Computed values

[r²SCAN] InCu5O4 (space group P2_1/c): volume = 12.6 Å³/atom
[r²SCAN] ZrLu2O5 (space group C2/c): volume = 13.8 Å³/atom
[HSE06+D3(BJ)] LuTaS4 (space group P2/m): volume = 21.0 Å³/atom
[r²SCAN+rVV10] PdNbTi2 (space group Fm-3m): volume = 15.8 Å³/atom
[r²SCAN] BeK2Rb2P2 (space group R3m): volume = 34.3 Å³/atom
[GGA-PBEsol] Zn3Cu2PdSc2Hf (space group Amm2): volume = 15.9 Å³/atom
[r²SCAN+rVV10] Nb5S6F6 (space group C2/c): volume = 17.5 Å³/atom
[r²SCAN+U] Ni3Mg4CuO8 (space group C2/m): volume = 9.3 Å³/atom
[r²SCAN] Pt2TiHfCa (space group I-4m2): volume = 21.4 Å³/atom
[SevenNet-l3i5 (machine-learned potential)] 6H hexagonal perovskite Ta2SrBa3O9, under biaxial strain of +2.4% in the (0001) plane: volume = 17.4 Å³/atom [measured: unstrained Ta2SrBa3O9 (P63/m): volume = 16.35 Å³/atom (diffraction)]
[r²SCAN] GaCuTiSc (space group F-43m): volume = 16.5 Å³/atom
[TM] W3Mo (space group P4/mmm): volume = 15.8 Å³/atom
[SCAN] SnAg2MgS4 (space group P-42m): volume = 23.6 Å³/atom
[r²SCAN] SnFeTi (space group Pnma): volume = 16.8 Å³/atom [measured: SnFeTi (F-43m): volume = 21.14 Å³/atom (diffraction)]
[r²SCAN] VScAs (space group Pnma): volume = 16.6 Å³/atom
[r²SCAN] Gd2OsB6 (space group Pbam): volume = 10.9 Å³/atom
[r²SCAN] ScTa2Al4 (space group I4/mmm): volume = 17.6 Å³/atom
[r²SCAN] Rh3Co13 (space group P-6m2): volume = 11.5 Å³/atom
[PET-OMat-S (machine-learned potential)] CaSrO2 (space group I4_1/amd): volume = 15.9 Å³/atom
[OFR2] BeCd2SeTe2 (space group Imm2): volume = 27.9 Å³/atom
[r²SCAN+rVV10] LiAlTe2 (space group I-42d): volume = 29.7 Å³/atom
[HSE] RhV (space group P2/m): volume = 13.2 Å³/atom [measured: RhV (P4/mmm): volume = 13.58 Å³/atom (diffraction)]
[r²SCAN+rVV10] C10H12CoN6O6 (space group C2/c): volume = 9.2 Å³/atom
[HSEsol] Y3Pd2In3 (space group P-62m), -2.4% biaxial strain in the (0001) plane: volume = 22.2 Å³/atom